With DFT-r2SCAN, we obtain for NaGdO2 in I41/amd a volume of 14 Å³ per atom. Experimentally, it has a volume of 14.28 Å³/atom (diffraction).